First-principles data

Crystal; Symmetry; System; Method; Remark; Result; experiment
tetragonal strontium titanium trioxide; I4/mcm, No. 140; -; r²SCAN; -; "mean Bader basin volume (Sr) 15.4 Å³; mean Bader basin volume (Ti) 6.7 Å³; mean Bader basin volume (O) 12.5 Å³"; -
Cs3RbAu2As2; Pm; -; r2SCAN+rVV10 shifted to the HSE06 gap; -; "refractive index at long wavelengths 2.63; electronic permittivity 6.92; refractive index at 589 nm 3.33; birefringence at long wavelengths 0.457; birefringence at 589 nm 1.165; onset of direct absorption at 1 per μm 1.62 eV"; -
tetragonal Ba2Pd4AgSb3; P-4m2, No. 115; -; r²SCAN; -; "mean Bader basin volume (Ba) 25.8 Å³; mean Bader basin volume (Pd) 22.2 Å³; mean Bader basin volume (Ag) 20.8 Å³; mean Bader basin volume (Sb) 26.1 Å³"; -
orthorhombic Ca2PtCuAl4; Amm2, No. 38; -; r²SCAN; -; "colour CIELAB (L*) 76; colour CIELAB (a*) 2; colour CIELAB (b*) -2; colour CIELAB (C*) 3"; -
monoclinic Rb2Lu2Ti3O10(1 0 0) slab; P21/c, No. 14; -; r²SCAN; -; adsorption energy of H2O by r2SCAN -0.72 eV; -
triclinic Gd6IrCl10; P-1, No. 2; -; r2SCAN+rVV10; -; "electron mass (at 6° from a) 5.5 m_e; electron mass (at 17° from the normal to the ab plane) 16 m_e; electron mass (at 17° from b) 29 m_e"; -
trigonal CaCeCu2Ge2; P-3m1, No. 164; -; r²SCAN; -; energy of formation -0.62 eV per atom; -
Sr3Nd4O9; Cc; -; r2SCAN0; -; "electronic permittivity 3.80; lowest optical vibration at Γ 37 cm⁻¹; highest vibration at Γ, with the longitudinal shift 566 cm⁻¹"; -
trigonal BaMg2P2; P-3m1, No. 164; T = 600 K; r2SCAN+rVV10; -; "lattice thermal conductivity 3.3 W/(m K); isotopically pure lattice thermal conductivity 3.3 W/(m K); lattice thermal conductivity in 100 nm grains 2.3 W/(m K); lattice thermal diffusivity 2.0 mm²/s; isochoric heat capacity 1.62 MJ/(m³ K); heat capacity weighted anharmonic linewidth percent of frequency 2.7"; -
Sc3ZrFe8; R3m; -; r2SCAN with spin–orbit coupling; -; spin magnetisation 0.90 T; -
Zr5Si3/Si(110), with interfacial N; -; -; r²SCAN; -; interface energy 0.17 J/m²; -
Ra2PbCeO6; R-3; -; r2SCAN with spin–orbit coupling; -; "valence spin splitting 0.00 meV; valence spin splitting coefficient α 0.00 eV Å; conduction spin splitting 0.00 meV; conduction spin splitting coefficient α 0.00 eV Å"; -
rhombohedral NaCr(CO3)2; R-3, No. 148; -; r2SCAN with spin–orbit coupling; -; "orbital moments (spins along c, Cr) -0.026 μB; orbital moments (spins along a, Cr) -0.026 μB"; -
Na2CrO4; Cmcm; -; r2SCAN shifted to the HSE06 gap; -; "onset of direct absorption at 1 per μm 4.28 eV; calculated onset above band gap 0.00 eV; onset of direct absorption at 10 per μm 4.48 eV; direct absorption at 589 nm 0.00 per μm; efficiency of an ideal solar cell 0.5 μm thick by direct absorption 0.0 %"; -
tetragonal lutetium monosilicate; I41/amd, No. 141; -; LDA; -; calculated band gap 2.97 eV; Lu2SiO5 (C2/c): optical gap 6.6 eV (8 K)
orthorhombic Zr2Fe2Al; Cmmm, No. 65; -; r²SCAN; metallic, and in good metals electrons carry most of the heat; "bulk over shear modulus 2.14; longitudinal sound speed 5.55 km/s; transverse sound speed 2.98 km/s; mean sound speed 3.32 km/s; Debye temperature 384 K; minimum lattice thermal conductivity 0.96 W/(m K)"; -